First-principles data

crystal  space group  system  functional  atomic volume [A^3/atom]  experimental value
ordered KBr0.75Cl0.25  Cmmm  -  r²SCAN+rVV10  33.8  -
PrOsPO  P4/nmm  -  r2SCAN  17.2  -
Ti5Si2P2  Cmce  -  r2SCAN  14.9  -
Li4FeSiO6  C2  -  r²SCAN+U  7.8  -
InGa2Se4  Imm2  -  r²SCAN+rVV10  26.6  -
Cs2KSbF6  Fm-3m  -  PBEsol  21.0  -
CeNi4B  P6/mmm  -  r2SCAN  12.3  -
YAgS2  P-421m  -  LDA  20.4  -
CaNiPdAs2  I-4m2  -  r2SCAN  17.7  -
Cs2KOI  P4/mmm  -  HSE06  37.9  -
ZnTe  P63/mmc  pressure: 6 GPa  r2SCAN  25.8  ZnTe (F-43m) at ambient pressure: volume = 28.08 Å³/atom (diffraction)
LaAsO4  I41/amd  -  HSE06  14.9  -
Cs2Cd2SnTe4  C2/m  -  r²SCAN+rVV10  37.6  -
Hf3B3Sb2  P-3m1  -  r2SCAN  16.0  -
KSbTe2  R3m  -  PBEsol  34.7  -
Zr3NiO  Cmcm  -  PBEsol  15.6  -
CaLaGaPb  Amm2  -  r2SCAN  30.2  -
CsCuAs  C2/m  -0.5% biaxial strain in the (100) plane  PBEsol  29.8  -
HfTeSe  C2/m  -0.75% biaxial strain in the (100) plane  rVV10  28.5  -
AuAg  R-3m  -  BEEF-vdW  18.5  -
Rb2Sc2F4BrCl3  I4mm  -  BEEF-vdW  25.1  -
Sn  P-62m  -  r2SCAN  27.0  Sn (I41/amd): volume = 27.06 Å³/atom (298 K, diffraction)
ZnSnPAs  R3m  -  HSE06  24.2  -
Ba2Cu2Cd2S5  C2/m  +1% uniaxial strain along [001]  PBEsol  22.2  -
Cs2Tm2HfTe6  C2/m  -  r²SCAN+rVV10  39.1  -
Ti16Os16Ir16Ga15Ge  I-43m  -  r2SCAN  14.2  -
MgLi2SiTe4  I-42m  +2% [100] uniaxial strain  MACE-MPA-0 (machine-learned potential)  31.0  -
Ge2SnS3  Pmmn  -  PET-OMAD-S (machine-learned potential)  21.0  -
Pu5AsS4  I4/m  -  r2SCAN  23.6  -
FeRu3Ga12  Amm2  (001) biaxial strain, ε = +2.4%  HSE06  17.6  -
Ca2SnTe3  Immm  -  r2SCAN  32.7  -
ordered Cd0.5Zn0.5O  P63/mmc  -  MS2  15.2  -